First-principles data

Formula  Space group  Case  Theory  Remark  Result  experiment
Ac5Al5Tl  P-6m2  -  r²SCAN  -  Ac 6d partial density of states at the Fermi level per eV per Ac atom 0.86; Ac 5f partial density of states at the Fermi level per eV per Ac atom 0.11; Tl 6s partial density of states at the Fermi level per eV per Tl atom 0.030; Tl 6p partial density of states at the Fermi level per eV per Tl atom 0.22; Al 3p partial density of states at the Fermi level per eV per Al atom 0.28  -
NbMnIrNi  Pmmm  -  optB86b-vdW  doubtful: it includes the strain energy of another functional's geometry  formation energy per atom -0.32 eV/atom  -
In7Ga(AsF6)8  R-3  -  HISS  -  HISS-predicted energy gap 5.08 eV  -
As2S5  C2/c  -  r2SCAN + SOC  -  conductivity-to-relaxation-time ratio (undoped, most conductive direction, 900 K) 0.0026 ×10¹⁸ per Ω m s; σ_2/τ (undoped, 900 K) 0.00034 ×10¹⁸ per Ω m s; σ_3/τ (undoped, 900 K) 0.00025 ×10¹⁸ per Ω m s  -
ordered ZnTe0.5Se0.5  R3m  point defect Se_Zn, crystallographic site 3a located at 0, 0, 0  r2SCAN+rVV10 with HSE06 band edges  -  ε(2+/+) − E_v 0.06 eV; E_c − ε(2+/+) 1.49 eV; ε(+/0) − E_v 0.28 eV; E_c − ε(+/0) 1.27 eV; ε(0/2-) − E_v 1.02 eV; E_c − ε(0/2-) 0.52 eV  -
CaF2  Fm-3m  vacancy of Ca next to interstitial F  HSE06  the host may rearrange around v_Ca–F_i(+2); the host may rearrange around v_Ca(+1); a lower state of v_Ca(+1) may be missing; the host may rearrange around F_i(+1)  binding energy of the complex (Fermi level at the host's own trapped hole's level, positive means attraction) 0.61 eV  -
Pca21 ZrO2(110) on Pnma K2SO4(010)  -  -  r2SCAN+rVV10  -  interfacial work of separation 1.02 J/m2; minimum atom–atom distance between film and substrate 2.23 Å; interface dipole barrier 0.757 eV  -
LaNiO3  Imma  point defect Mg_Ni, 1 out of 8  BEEF-vdW  doubtful: the result may owe much to the strain of another method's geometry  net μ_spin per cell 3.201 μ_B; maximum local spin moment 0.842 μ_B  -
GeLaMg2Si  I4mm  -  r²SCAN  -  imaginary part of the interband dielectric function at 3 eV 14; imaginary part of the interband dielectric function at 5 eV 7.6  -
Cl6LiRbU  P-31c  -  r2SCAN+U shifted to the HSE06 gap  -  E_onset (direct absorption, α = 1/μm) 3.33 eV; computed absorption threshold measured from the band-gap energy 0.02 eV; E_onset (direct absorption, α = 10/μm) 4.89 eV; α_dir(589 nm) 0.00 per μm; ideal solar cell efficiency for a 0.5 μm thick absorber with direct absorption only 0.4 %  -
Zr2Ni4AlSb  P-3m1  -  r²SCAN  -  average Bader volume of Zr 13.7 Å³; average Bader volume of Ni 16.1 Å³; average Bader volume of Al 8.5 Å³; average Bader volume of Sb 21.0 Å³  -
BaLa2O5Zn  I4/mcm  -  HSE06  without LO-TO splitting  highest Γ-point phonon frequency 630 1/cm  -
Imma Ca3GeO(001) on Pm-3m RbHgF3(110)  -  -  r2SCAN+rVV10 with HSE06 band edges  -  valence band lineup (Ca3GeO measured from RbHgF3) 2.45 eV; conduction band lineup (Ca3GeO measured from RbHgF3) 0.83 eV  -
InSe2Sr  P4/mmm  -  r2SCAN+rVV10  -  G 21.5 GPa; elastic modulus (E) 56.4 GPa; Poisson ratio (ν) 0.31; ρ 5.37 g/cm³; bulk modulus 50.8 GPa; universal elastic anisotropy index 1.0  -
La3Ta2P2N4  I4/mmm  -  r²SCAN  -  DOS at E_F with SOC 0.16 per eV per atom; spin-orbit-corrected cohesive energy E_coh 6.32 eV/atom  -
Sr7CaPd2O12  R32  -  r²SCAN  -  Sr RMS displacement per axis at 0 K 0.039 Å; Ca RMS displacement per axis at 0 K 0.044 Å; Pd RMS displacement per axis at 0 K 0.030 Å; O RMS displacement per axis at 0 K 0.057 Å  -
TaW3  P2/m  -  r²SCAN  metallic, and in good metals electrons carry most of the heat  carrier thermal conductivity at 300 K according to the Wiedemann–Franz law 160 W/(m·K); Pugh's ratio B/G 2.25; longitudinal wave speed c_L 4.99 km/s; S-wave velocity V_S 2.64 km/s; average sound velocity 2.95 km/s; T_Debye 346 K; minimum lattice thermal conductivity 0.89 W/(m·K)  -
Rb2Te2Se3  C2/m  -  r2SCAN+rVV10  -  volume-specific absorption cross-section σ_abs/V of a small sphere in H₂O (400–700 nm) 27 μm²/μm³; volume-specific absorption cross-section σ_abs/V of a small sphere in H₂O (700–1350 nm) 4.1 μm²/μm³  -
wurtz-stannite CdLi2S4Sn  -  -  r²SCAN  -  Li-projected ⟨ω_ph⟩ 329 1/cm; Cd-projected ⟨ω_ph⟩ 95 1/cm; Sn-projected ⟨ω_ph⟩ 147 1/cm; S-projected ⟨ω_ph⟩ 234 1/cm  -
AgAlP2S6  C2  300 K  r2SCAN+rVV10  -  frequency ω at which the normalized cumulative κ_L reaches 50% 39 1/cm; frequency ω at which the normalized cumulative κ_L reaches 90% 150 1/cm  -
GaY  Cmcm  -  revPBE+D3  -  formation energy per atom -0.71 eV/atom  formation enthalpy -140 kJ/mol (powder, high-temperature direct synthesis calorimetry)
FeLi4O6Ta  C2  -  r2SCAN+U  -  separation of the two highest valence bands in the VBM spin channel 0.03 eV  -
Ba2K4P4Sn  Cc  -  r2SCAN+rVV10  -  electron effective mass 0.33 m₀  -
Ag2CaGeS4  I-42m  -  r²SCAN  -  d_NN(Ge–S) 2.22 Å; d_NN(Ag–S) 2.60 Å; d_NN(Ca–S) 2.90 Å  -
Br4KOOs  C2/m  -  MS-PBEl  doubtful: it includes the strain energy of another functional's geometry  formation energy per atom -0.68 eV/atom  -
NaC3O3N3H3Cl  P63/mmc  -  r²SCAN  -  H 1s orbital occupancy per atom 0.5; hydrogen 1s band centre (filled states only, valence band top at zero) -7.41 eV; Cl 3p orbital occupancy per atom 5.7; chlorine 3p band centre (filled states only, valence band top at zero) -0.40 eV  -
KSbO3  R-3  -  r²SCAN  -  K-projected ⟨ω_ph⟩ 147 1/cm; Sb-projected ⟨ω_ph⟩ 234 1/cm; O-projected ⟨ω_ph⟩ 452 1/cm  -
CoMoTeO6  P21212  neutral Te vacancy, Te-rich  r2SCAN+U+rVV10  -  formation enthalpy 6.30 eV  -
NPtTa3  Cmcm  -  r²SCAN  -  unscreened Drude plasma frequency ħω_p 3.45 eV; smallest eigenvalue of the unscreened plasma frequency tensor 2.98 eV; first (lowest) plasmon energy 20.94 eV; α_s (opaque sample) 41 %; T_vis of a 10 nm film 18 %; width of the photon-energy range with hyperbolic dispersion 0.00 eV  -
Ga6Mg  P4/nbm  -  r²SCAN  -  Ga 4s partial density of states at the Fermi level per eV per Ga atom 0.061; Ga 4p partial density of states at the Fermi level per eV per Ga atom 0.28  -
Hf3ScSi4  Pm  -  r²SCAN  -  bare plasma frequency ω_pl 3.07 eV; v_F,rms 3.85 ×10⁵ m/s; ρ·λ 21.8 ×10⁻¹⁶ Ω m²; lowest plasma frequency ω_p 2.72 eV; ħω_p (max) 3.27 eV; electrical resistivity times electron mean free path (ρ·λ) for transport along the best axis 18.8 ×10⁻¹⁶ Ω m²  -
AsBa2BiSn  Cmc21  -  r²SCAN  -  volume 37.8 A^3/atom  -